formula, space group, system, method, remark, result, experiment
MgNaBO3, C2/c, -, r²SCAN+rVV10, -, atomic volume 9.8 Å^3/atom, "volume 10.02 Å³/atom (295 K, diffraction)"
Pd3Au3Ga2, P-62m, -, r2SCAN, -, optical reflectivity R at 450 nm 50 %; optical reflectivity R at 550 nm 46 %; optical reflectivity R at 633 nm 56 %; optical reflectivity R at 650 nm 59 %, -
Sc2SnO5, P21/c, no spin, r2SCAN, -, theoretical minimum vertical gap between the valence and conduction bands 3.09 eV, -
AlGa4In2, Cmmm, -, r2SCAN, -, "bare conduction-electron plasma energy Ep 9.55 eV; minimum principal-axis bare plasma energy ħω_p,min 8.57 eV; ħω of the lowest plasmon 12.84 eV; LSPR quality factor −ε′/ε″ (λ = 633 nm) 3.3; opaque-surface solar absorptance α_sol 8 %; luminous transmittance of a 10 nm thick film 10 %", -
GaIrRhMg, F-43m, -, r2SCAN, -, atomic volume 14.0 Å^3/atom, -
Pb6Cd4Se4TeS5, Pm, "-4.5% uniaxial strain along [100], other dimensions held", LC-ωPBE, -, theoretical E_gap 4.41 eV, -
CoSrP2O7, P21/c, -, r²SCAN+U, -, C11 129 GPa; C12 55.5 GPa; C13 44.5 GPa; C22 142 GPa; C23 42.2 GPa; C33 103 GPa, -
Sn3InO, Pm-3m, -2% biaxial strain in the (001) plane, r2SCAN, -, lowest optical-branch frequency at the BZ center (negative for an imaginary mode) -222.9 1/cm, -
NpPdCaSe3, P21/m, -, r2SCAN, -, atomic volume 24.8 Å^3/atom, -
ZnCu2O4, Fd-3m, "(100) facet, half a layer of Zn termination above 2 O, from the bulk band edges", r2SCAN, -, surface electron affinity 5.76 eV, -
YLa2Te3, Immm, -, r²SCAN+rVV10, -, imaginary dielectric function ε2 (interband only) at 0.5 eV 13; imaginary dielectric function ε2 (interband only) at 0.75 eV 4.3; imaginary dielectric function ε2 (interband only) at 1 eV 2.8; imaginary dielectric function ε2 (interband only) at 1.25 eV 2.6; imaginary dielectric function ε2 (interband only) at 1.5 eV 3.0; imaginary dielectric function ε2 (interband only) at 2 eV 3.5, -
PdMg3, P63cm, "neutral Pd vacancy, 24-atom cell, Mg-rich", LDA, -, energy of formation 0.64 eV, -
PtSi3P2, P1, at 300 K, r2SCAN, -, upper cut-off frequency enclosing 50% of the integrated spectral thermal conductivity κ(ω) 57 1/cm; upper cut-off frequency enclosing 90% of the integrated spectral thermal conductivity κ(ω) 102 1/cm, -
Cu6PtNi, P4/mmm, -, r2SCAN, -, "unscreened plasma frequency 6.10 eV; rms Fermi velocity ⟨v_F²⟩^(1/2) 6.21 ×10⁵ m/s; electrical resistivity times electron MFP 8.85 ×10⁻¹⁶ Ω m²; ωp,min 6.08 eV; largest principal plasma frequency 6.13 eV; product of bulk resistivity and mean free path (ρ0λ) along the optimal axis 8.53 ×10⁻¹⁶ Ω m²", -
NaHg6InSi4O4F24, C2, -, HSEsol, -, atomic volume 11.9 Å^3/atom, -
"a-SiMgOxNy (Si:Mg = 87:13, O:N = 20:80)", -, -, r²SCAN+rVV10, a learned potential made the glass, amorphous limit of thermal conductivity (Cahill–Pohl) at 300 K 1.5 W/(m·K); high-temperature limit of the Cahill-Pohl minimum thermal conductivity 2.2 W/(m·K); longitudinal wave velocity 9.27 km s⁻¹; shear sound velocity 5.37 km s⁻¹, -
CePbBr6, R-3, -, r²SCAN+rVV10, -, main component Vzz of the EFG tensor at Pb 0.82 ×10²¹ V/m²; electric field gradient asymmetry η at the lead nucleus 0.00; main component Vzz of the EFG tensor at Ce -0.189 ×10²¹ V/m²; electric field gradient asymmetry η at the cerium nucleus 0.00; main component Vzz of the EFG tensor at Br 14.3 ×10²¹ V/m²; electric field gradient asymmetry η at the bromine nucleus 0.51, -
Fe4O5F3, Pc, -, r²SCAN+U, -, energy separation to the next valence band of the same spin 0.00 eV, -
Ga4SiO8, C2/m, +4.5% biaxial strain in the (001) plane, PBEsol, -, theoretical direct band gap 1.958 eV, -
YOF, P21/c, "interstitial Y, in the growth that favours it most", r²SCAN with HSE06 band edges, further charges may be stable, energy of defect formation with the Fermi level at the gap centre 1.68 eV, -
Al3AgCu2O6, C2/m, -, MS-PBEl, doubtful, hole effective mass (harmonic mean over directions) 3.951 m_e, -
Al3Ir2RhZr3, P-62m, -, r2SCAN, -, N(EF) including spin-orbit coupling 0.45 per eV per atom; cohesive energy Ec including the spin-orbit interaction 6.05 eV/atom, -
Mo3W2V2, C2/m, -, r2SCAN, -, real permittivity ε′ at 633 nm -2.1; imaginary permittivity ε″ at 633 nm 28, -
Sc2Cu2Ba3O5S2, I4/mmm, -, r2SCAN, -, E_hull 27 meV per atom; atomisation energy per atom 5.65 eV/atom; crystallographic density Dx 5.51 g/cm^3, -